First-principles data

formula & symmetry & measured & functional & remark & result \\
\hline
D019 Fe3Ge & - & ordered moment 2 μB (hexagonal kagome, Mn3Sn type, for Fe), saturation moment per atom 1.65 μB (hexagonal D0_19 (ε), 0 K) & r²SCAN & - & site magnetic moment (max.) 2.67 μ_B; magnetization 1.81 T; magnitude of the spin polarisation of the Fermi-level density of states 25 %; energy of the lowest non-ferromagnetic order relative to the ferromagnetic state 66 meV per magnetic atom \\
hexagonal UCoSn & P-62m & saturation moment per atom 0.4033 μB & r²SCAN & - & site magnetic moment (max.) 2.22 μ_B; magnetization 0.42 T; magnitude of the spin polarisation of the Fermi-level density of states 60 % \\
cubic Sr2AlWO6 & Fm-3m & - & r²SCAN & - & site magnetic moment (max.) 0.45 μ_B; magnetization 0.10 T; magnitude of the spin polarisation of the Fermi-level density of states 100 %; energy of the lowest non-ferromagnetic order relative to the ferromagnetic state 30 meV per magnetic atom \\
TiTaF7 & Cm & - & r2SCAN+U+rVV10 & - & site magnetic moment (max.) 1.25 μ_B; magnetization 0.00 T \\
Ba3AlO & Imma & - & SCAN & the magnetic order is undecided & site magnetic moment (max.) 0.09 μ_B; magnetization 0.00 T; magnitude of the spin polarisation of the Fermi-level density of states 0.00 %; energy of the lowest non-ferromagnetic order relative to the ferromagnetic state -3 meV per magnetic atom \\
V4MnNiIrSn & R3m & - & r²SCAN & - & site magnetic moment (max.) 2.68 μ_B; magnetization 0.00 T; magnitude of the spin polarisation of the Fermi-level density of states 0.00 % \\
tetragonal Co3Si & I-4 & - & r²SCAN & - & site magnetic moment (max.) 1.74 μ_B; magnetization 1.07 T; magnitude of the spin polarisation of the Fermi-level density of states 27 %; energy of the lowest non-ferromagnetic order relative to the ferromagnetic state 87 meV per magnetic atom \\
Cu3WO5 & C2/m & - & r2SCAN+U & the magnetic order is undecided & site magnetic moment (max.) 0.63 μ_B; magnetization 0.00 T; energy of the lowest non-ferromagnetic order relative to the ferromagnetic state -1 meV per magnetic atom \\
triclinic ReZn15Sn16Sb16P16 & P1 & - & r2SCAN+rVV10 & the magnetic order is undecided & site magnetic moment (max.) 0.07 μ_B; magnetization 0.00 T; magnitude of the spin polarisation of the Fermi-level density of states 10 % \\
trigonal U2O3 (diuranium trioxide) & P-3m1 & - & r2SCAN+U & - & site magnetic moment (max.) 2.20 μ_B; magnetization 0.00 T; energy of the lowest non-ferromagnetic order relative to the ferromagnetic state -56 meV per magnetic atom \\
Sr3CuNb2O9 & C2/m & - & r²SCAN & - & site magnetic moment (max.) 0.70 μ_B; magnetization 0.00 T; energy of the lowest non-ferromagnetic order relative to the ferromagnetic state -3 meV per magnetic atom \\
orthorhombic Eu2Y2Se5 & Cmcm & - & r²SCAN & the magnetic order is undecided & site magnetic moment (max.) 6.84 μ_B; magnetization 0.64 T; magnitude of the spin polarisation of the Fermi-level density of states 83 %; energy of the lowest non-ferromagnetic order relative to the ferromagnetic state 1 meV per magnetic atom \\
tetragonal Cr3Al & P4/mmm & - & r²SCAN & - & site magnetic moment (max.) 2.55 μ_B; magnetization 0.64 T; magnitude of the spin polarisation of the Fermi-level density of states 79 % \\
cubic Co2GaGe & Fm-3m & - & r²SCAN & - & site magnetic moment (max.) 0.83 μ_B; magnetization 0.36 T; magnitude of the spin polarisation of the Fermi-level density of states 27 %; energy of the lowest non-ferromagnetic order relative to the ferromagnetic state 50 meV per magnetic atom \\
triclinic TlCa8Cr7F40 & P-1 & - & r2SCAN+U & the magnetic order is undecided & site magnetic moment (max.) 2.38 μ_B; magnetization 0.04 T; energy of the lowest non-ferromagnetic order relative to the ferromagnetic state -1 meV per magnetic atom \\
rhombohedral Hf2TaMoMn5 & R-3m & - & r²SCAN & - & site magnetic moment (max.) 2.86 μ_B; magnetization 0.00 T; magnitude of the spin polarisation of the Fermi-level density of states 0.00 % \\